Computed values

- Ti₂FeNi₉ (space group P4/mmm): r²SCAN C11 305 GPa, C12 168 GPa, C13 165 GPa, C33 308 GPa, C44 143 GPa, C66 141 GPa
- TbPd2Ge (space group Pnma): r²SCAN C44 37.4 GPa, C55 54.6 GPa, C66 51.2 GPa
- La₆Ge₂RuS₁₄ (space group P3): r²SCAN C11 111 GPa, C12 38.9 GPa, C13 43.9 GPa, C33 88.5 GPa, C44 35.6 GPa, C14 -0.5 GPa
- rhombohedral GeTe: r²SCAN+rVV10 and r²SCAN C11 101 GPa, C12 19.6 GPa, C13 21.2 GPa, C33 42.0 GPa, C44 34.4 GPa, C14 -20.8 GPa
- ZrCoAu (space group Cmcm): r²SCAN C44 66.0 GPa, C55 85.3 GPa, C66 59.9 GPa
- Sc₂MgIr₃ (space group Cmmm): r²SCAN C11 281 GPa, C12 107 GPa, C13 125 GPa, C22 283 GPa, C23 125 GPa, C33 267 GPa
- Ag3ZnSn (space group P21/m): r²SCAN C11 102 GPa, C12 68.5 GPa, C13 66.3 GPa, C22 106 GPa, C23 74.3 GPa, C33 118 GPa
- Mn(N2H5)2(SO4)2 (space group P-1): r²SCAN+U+rVV10 C45 1.1 GPa, C46 3.9 GPa, C56 4.3 GPa
- BaGdO₂ (space group R3̄m): r²SCAN C11 198 GPa, C12 60.1 GPa, C13 67.0 GPa, C33 159 GPa, C44 65.7 GPa, C14 4.4 GPa
- ScMg₂Au (space group Cmcm): r²SCAN C11 69.3 GPa, C12 72.6 GPa, C13 62.3 GPa, C22 97.0 GPa, C23 45.0 GPa, C33 94.8 GPa
- AgCrTiS4 (space group I212121): r²SCAN C44 30.8 GPa, C55 32.3 GPa, C66 18.6 GPa
- GaV2O5 (space group C2/c): r²SCAN+U C46 -1.8 GPa
- La₃Bi₅O₁₂ (space group I4̄3m): r²SCAN C11 112 GPa, C12 27.4 GPa, C44 31.3 GPa
- Sc₆As₃TeS₂ (space group C2/m): r²SCAN C46 -7.9 GPa
- W₄O₄(PO₄)₅ (space group Cc): r²SCAN+U C46 20.6 GPa
- NiGe (space group P6/mmm): r²SCAN C11 238 GPa, C12 118 GPa, C13 96.0 GPa, C33 269 GPa, C44 60.0 GPa
- Mg(BF₄)₃ (space group P6₃/m): r²SCAN+rVV10 C11 25.0 GPa, C12 17.6 GPa, C13 14.9 GPa, C33 122 GPa, C44 19.9 GPa
- wurtzite GaN (space group P6₃mc): r²SCAN C11 364 GPa, C12 133 GPa, C13 95.5 GPa, C33 401 GPa, C44 98.0 GPa [measured: C11 = 390 GPa (298 K), C12 = 145 GPa (298 K), C13 = 106 GPa (single crystal, 300 K), C33 = 390 GPa (wurtzite, 298 K), C44 = 105 GPa (298 K)]
- BaSr3Ca4 (space group Pmn21): r²SCAN C44 5.1 GPa, C55 4.7 GPa, C66 6.0 GPa
- ZrTi₄N (space group C2/c): r²SCAN C11 219 GPa, C12 87.5 GPa, C13 81.9 GPa, C22 211 GPa, C23 108 GPa, C33 231 GPa
- Lu₂Co(SO₄)₂(TeO₃)₂ (space group P1̄): r²SCAN+U C45 -2.2 GPa, C46 -7.3 GPa, C56 0.9 GPa
- Na4FeO3 (space group Cc): r²SCAN+U C11 79.3 GPa, C12 40.1 GPa, C13 35.3 GPa, C22 93.5 GPa, C23 33.0 GPa, C33 76.2 GPa
- LuBiO₃ (space group R3c): r²SCAN C11 131 GPa, C12 63.3 GPa, C13 20.0 GPa, C33 87.4 GPa, C44 29.9 GPa, C14 15.5 GPa
- Pd₂Cu₃ (space group C2/m): r²SCAN C44 73.5 GPa, C55 44.8 GPa, C66 77.9 GPa, C15 30.4 GPa, C25 -4.2 GPa, C35 -21.1 GPa